{"formula": "Cu2AgAsSeS3", "sg": "Cm", "xc": "MACE-MPA-0 (machine-learned potential)", "remark": "without LO-TO splitting", "maximum zone-center phonon frequency (no LO-TO splitting) [cm^-1]": 289}
{"formula": "antimony sulfochloride", "sg": "P3m1", "xc": "LDA", "theoretical band gap [eV]": 1.09}
{"formula": "Y5Zn2Te2", "sg": "Cmcm", "xc": "r²SCAN+rVV10", "Y 4d electron count per atom (filled states)": 2.3, "occupied Y 4d band center relative to the Fermi level [eV]": -1.77, "Zn 3d electron count per atom (filled states)": 9.9, "occupied Zn 3d band center relative to the Fermi level [eV]": -7.06, "Te 5s electron count per atom (filled states)": 1.6, "occupied Te 5s band center relative to the Fermi level [eV]": -12.48}
{"formula": "Fe6Ge5", "sg": "C2/m", "xc": "r2SCAN", "highest lattice vibrational frequency [cm^-1]": 327, "mean phonon frequency [cm^-1]": 182, "ΘD from the first moment of the phonon DOS [K]": 349, "width of the largest phonon bandgap [cm^-1]": 0, "zero-point energy [meV atom⁻¹]": 33.8, "specific heat at constant volume at 298 K [J/(g K)]": 0.366}
{"formula": "AgInTe2(001) covered by CdZnTe2(001) [zincblende (100)], lattice match 4", "xc": "r²SCAN+rVV10", "minimum film–substrate interatomic distance [Å]": 2.78}
{"formula": "Y6TiBi2", "sg": "P-62m", "xc": "r²SCAN+rVV10", "average Y Bader charge [e]": 1.13, "average Ti Bader charge [e]": -2.67, "average Bi Bader charge [e]": -2.07}
{"formula": "AgAu2InTe4", "sg": "I-42m", "xc": "r²SCAN+rVV10", "distance between the nearest gold and tellurium atoms [Å]": 2.69, "distance between the nearest silver and tellurium atoms [Å]": 2.72, "distance between the nearest indium and tellurium atoms [Å]": 2.81}
{"formula": "orthorhombic MgGeN2", "sg": "Pna21", "xc": "PBEsol", "theoretical minimum direct band gap [eV]": 2.74, "experiment": "MgGeN2 (Pna21): band gap 4.28 eV (film, optical transmittance)"}
{"formula": "Sr3Au8", "sg": "Immm", "xc": "r2SCAN", "average Sr Bader charge [e]": 1.48, "average Au Bader charge [e]": -0.56}
{"formula": "PbZn4Te5", "sg": "R-3m", "case": "at 4 GPa", "xc": "r2SCAN", "atomic volume [A^3/atom]": 23.9}
{"formula": "BaRhF6", "sg": "R-3", "xc": "HSE06", "maximum magnitude of the atomic-sphere moment μ(Rh) [μ_B]": 0.62}
{"formula": "SrAgTeF", "sg": "P4/nmm", "xc": "r2SCAN", "electron DOS effective mass [mₑ]": 0.27, "effective density of states in the conduction band at 300 K [cm⁻³]": 3.5e+18, "energy difference between the first and second conduction bands [eV]": 1.18, "effective mass of holes [mₑ]": 0.69, "valence band DOS mass [mₑ]": 3.7, "Nv at 300 K [cm⁻³]": 1.8e+20}
{"formula": "Cs3NaCr2Cl9", "sg": "P-3m1", "xc": "r²SCAN+U+rVV10", "formation energy relative to the convex hull [meV atom⁻¹]": 23, "D_calc [g/cm3]": 3.58}
{"formula": "Zr2FeGe", "sg": "P2_1/m", "xc": "HSE06", "remark": "doubtful: it relaxed to a cell whose proportions differ from the given one's by over 8%", "softest optical mode frequency at q = 0 (negative if unstable) [cm^-1]": 89.43}
{"formula": "Hg2CdZnS4", "sg": "I-42m", "case": "neutral Zn vacancy, Zn-rich", "xc": "r2SCAN", "total magnetic moment change ΔM [μ_B]": 0.0}
{"formula": "Ir4OS7", "sg": "P2/m", "xc": "r²SCAN+rVV10", "remark": "the magnetic order is undecided", "highest magnetic moment on any atom [μ_B]": 0.20, "net magnetization [T]": 0.03, "magnitude of the spin polarization at the Fermi level [%]": 13, "energy by which FM order is favored over the best competing order [meV per magnetic atom]": 0.1}
{"formula": "Sc4Mn2Cu3C3", "sg": "C2/c", "xc": "r2SCAN", "Mn-site Vzz [×10²¹ V/m²]": 4.08, "EFG asymmetry parameter η at the Mn site": 0.47, "magnitude of CQ(Mn) [MHz]": 32.6, "highest Mn NQR frequency [MHz]": 9.40}
{"formula": "(100)-oriented BeS2 surface", "sg": "Pa-3", "xc": "r2SCAN", "surface energy σ [J/m^2]": 0.19}
{"formula": "strontium orthotellurate", "sg": "P2_1/c", "xc": "HSE06", "magnetization M [Bohr magnetons per atom]": 0.00}
{"formula": "Y6Ir5Pd", "sg": "Immm", "xc": "r2SCAN", "R(450 nm) [%]": 33, "R(550 nm) [%]": 50, "R(633 nm) [%]": 63, "R(650 nm) [%]": 64}
{"formula": "zirconium dialuminide", "sg": "P6/mmm", "xc": "vdW-DF-cx", "mean density of states in a window of roughly ±0.4 eV centred on EF [states/eV per atom]": 0.477, "highest Γ-point phonon frequency of the simulation cell [cm^-1]": 415.3}
{"formula": "ScGaN2", "sg": "Pna21", "case": "wavelength: 248, thickness: 2000, diameter: 80, bias: 5, gap: HSE06, bands: hse06", "xc": "HSE06, with r²SCAN's spin-orbit correction", "theoretical bandgap of the photodiode absorber [eV]": 4.55}
{"formula": "WMoTe3Se", "sg": "P-6m2", "case": "temperature: 600 K", "xc": "r²SCAN+rVV10", "phonon frequency at 50% of cumulative κ_lat (grain size 100 nm) [cm^-1]": 65, "phonon frequency at 90% of cumulative κ_lat (grain size 100 nm) [cm^-1]": 103}
{"formula": "CaPrO(BO3)", "sg": "Pnma", "xc": "HSE06", "remark": "4f levels left out", "theoretical minimum direct band gap [eV]": 5.52}